First-principles data

Within r²SCAN+rVV10, ZrI4 (C2/c) is found to have an electrons per atom (filled shells, Zr 4d) of 2.7, an electrons per atom (filled shells, I 5p) of 5.2 and a band centre from the valence band top (filled shells, I 5p) of -1.62 eV.
SnSe (100) [Pnma] with an InP (110) overlayer was studied in r²SCAN+rVV10, where its work of separation equals 0.44 J/m², its shortest distance across equals 2.67 Å and its interface dipole equals 0.73 eV.
A neutral Pd vacancy (VPd) in Ti2PdN (R-3m, #166) (vs. pure elements, 28 atoms/cell) was studied in DFT (PBEsol), where its defect formation energy equals 2.88 eV.
magnesium dititanate (Cmcm, #63) (evaluated at temperature T = 600 K) was studied in r2SCAN meta-GGA, where its median free path (heat carriers) equals 2.2 nm, its median speed (heat carriers) equals 3.3 km/s and its median lifetime (heat carriers) equals 0.62 ps.
Hole self-trapping in platinum(IV) fluoride (Fdd2, #43) was studied in r2SCAN meta-GGA, where its trapping energy equals 0.10 eV, its level above valence band equals 0.26 eV and its distortion energy equals 0.16 eV.
Ag2MgSnS4 (I-4) was studied in r2SCAN meta-GGA (remark: signs depend on the cell's orientation), where its piezoelectric stress coefficient (e14) equals 0.35 C/m², its piezoelectric stress coefficient (e15) equals -0.04 C/m², its piezoelectric stress coefficient (e31) equals -0.02 C/m² and its piezoelectric stress coefficient (e36) equals 0.25 C/m².
Ti2AsSe2 (R-3m, #166) was studied in r²SCAN+rVV10, where its unscreened plasma energy of free electrons equals 3.08 eV, its least unscreened plasma energy over polarisations equals 1.52 eV, its lowest plasmon equals 8.04 eV, its sunlight absorbed by an opaque piece equals 56 %, its daylight through a 10 nm film equals 39 % and its width of hyperbolic range equals 0.00 eV.
the ZnTe/ZnxCd1−xTe (x = 0.8125) heterojunction, (001) orientation, at the in-plane lattice constant of GaSb was studied in HSE06 with spin–orbit coupling, where its electron barrier from the first layer into the second equals -0.145 eV, its hole barrier from the first layer into the second equals -0.0211 eV, its calculated first layer's gap equals 1.96 eV and its calculated second layer's gap equals 1.79 eV.
Within r2SCAN meta-GGA, the 119Sn Mössbauer resonance in BaAg6Sn2 (P4/mmm, #123) is found to have an isomer shift against CaSnO3 or SnO2 (Sn) of 1.95 mm/s, a quadrupole splitting (Sn) of -0.97 mm/s, a field gradient Vzz (Sn) of 11.7 ×10²¹ V/m² and a field gradient's asymmetry (Sn) of 0.00.
Ba5Au2O2 (C2/m, #12) was studied in r²SCAN+rVV10, where its calculated band gap equals 0.00 eV.
Within vdW-DF2, Lu2PdAg (P4/mmm, #123) (+1.5% [110] uniaxial strain) (remark: without LO-TO splitting) is found to have a top optical phonon of 111 cm⁻¹.
Within r²SCAN, from the elastic constants, vanadium trifluoride oxide (I4_1/a, #88) is found to have a longitudinal sound speed of a polycrystal of 3.18 km/s, a shear sound speed of a polycrystal of 2.03 km/s and a Debye temperature from the elastic constants of 267 K.
Within r²SCAN+rVV10 with HSE06 band edges, Al (111)/BeS (100), fit 2 (remark: this method failed a lab check: a barrier's change between two metals on one substrate) is found to have an electron barrier of 1.97 eV and a hole barrier of 2.11 eV.
Within r²SCAN and r²SCAN+rVV10, SrSn3S4 (Pm, #6) (remark: signs depend on the cell's orientation) is found to have a Pockels coefficient (r42) of -2.21 pm/V, a Pockels coefficient (r21) of -1.52 pm/V, a Pockels coefficient (r51) of 1.14 pm/V and a Pockels coefficient (r13) of -0.11 pm/V.
Within r²SCAN+U, Ba3Ta2VO9(01-11) surface (P-3m1, #164) (Ta2VO6 termination above Ba3O3, from the bulk band edges) (remark: The ionisation energy lies outside the usual range, so it may be wrong) is found to have a surface ionization energy of 3.71 eV.
chalcopyrite AgInS2 (I-42d) was studied in DFT (PBEsol), where its volume equals 23.8 Å³ per atom. As measured, it has a volume of 24.16 Å³/atom (diffraction).